DFT results

Ti3HfCN3 (P4mm) by GGA-PBE → DOS within ~0.2 eV of EF 0.349 states/eV per atom
Heusler ScNi₂Sn (Fm-3m) by SCAN → DOS within ~0.2 eV of EF 0.587 states/eV per atom, mean Fermi speed 3.966 10⁵ m/s
NbSSe, sheet, two layers, parallel, Se over a hollow by DFT-LDA → DOS within ~0.2 eV of EF 0.895 states/eV per atom
LuRu₂Si₂ (I4/mmm), in the unit cell of LaRu₂Si₂ by GGA-PBEsol → DOS within ~0.2 eV of EF 0.528 states/eV per atom
palladium (Pd), uniaxial [001] strain of +2.4% by GGA-PBEsol → DOS within ~0.2 eV of EF 2.123 states/eV per atom, mean Fermi speed 2.994 10⁵ m/s, free-carrier plasma energy averaged over all directions 7.463 eV, basal-plane Drude plasma energy ħω_p 7.472 eV, c-axis unscreened plasma energy 7.444 eV, bulk resistivity × MFP, directional mean 4.008 10⁻¹⁶ Ω m²; vs observed: unstrained Pd (Fm-3m): plasma energy 5.46 eV (Drude fit by eye to infrared optical constants), plasma energy 5.5 eV, plasma energy 6.5 eV (crystalline, Drude range up to 0.16 eV, damping 0.16 eV, optical)